Simulation summary

| Formula | Symmetry | Case | lab value | Theory | Remark | Result |
|---|---|---|---|---|---|---|
| Ca5Mg4Ag | P4/mmm, tetragonal | - | - | DFT (r2SCAN) | - | plasma energy 5.23 eV; vF,rms 6.37 ×10⁵ m/s; bulk resistivity × electron mean free path 12.5 ×10⁻¹⁶ Ω m²; plasma frequency along the direction where it is lowest 4.98 eV; max. plasma freq. 5.35 eV; product of resistivity and electron mean free path along the most favourable axis 11.8 ×10⁻¹⁶ Ω m² |
| Ba6SbP5 | P31m, trigonal | - | - | hybrid DFT (HSE06) | - | cell volume per atom 34.9 Å3/atom |
| La3LuNi4Sn2 | Amm2, orthorhombic | - | - | hybrid DFT (HSE06) | - | density of states within about 0.2 eV of the Fermi energy 0.434 states/eV per atom |
| Ti3W(PO4)6 | R3 | O vacancy, site 9b at 0.02 0.82 0.05 | - | r2SCAN with HSE06 band edges | further charges may be stable | FWHM at 300 K of the luminescence from hole capture by a centre of charge +1 0.73 eV |
| Sc5As4Se | Immm, orthorhombic | - | - | DFT (r2SCAN) | - | elastic constant C11 171 GPa; elastic constant C12 33.9 GPa; elastic constant C13 68.2 GPa; elastic constant C22 210 GPa; elastic constant C23 33.6 GPa; elastic constant C33 169 GPa |
| WPt2 | Immm, orthorhombic | Cd_W defect, site fraction 1/9 | - | HSE12s | - | density of states within about 0.4 eV of the Fermi energy 0.414 states/eV per atom |
| Sr2Zr3O8 | C2/m, monoclinic | Al_Zr defect, 2a position (0, 0, 0), optimal growth conditions for forming this defect | - | r2SCAN with HSE06 band edges | further charges may be stable | formation energy at the VBM for charge state +1 0.86 eV; formation energy at the VBM for charge state 0 2.11 eV; formation energy at the VBM for charge state -1 3.52 eV |
| ordered In0.5Ga0.5N | I-42d, tetragonal | - | In0.5Ga0.5N (alloy, wurtzite, P63mc): band gap 1.75 eV (film, 295 K, optical absorption) | hybrid DFT (HSE06) | - | calculated minimum direct energy gap 1.50 eV; calculated fundamental gap including spin–orbit effects 1.50 eV |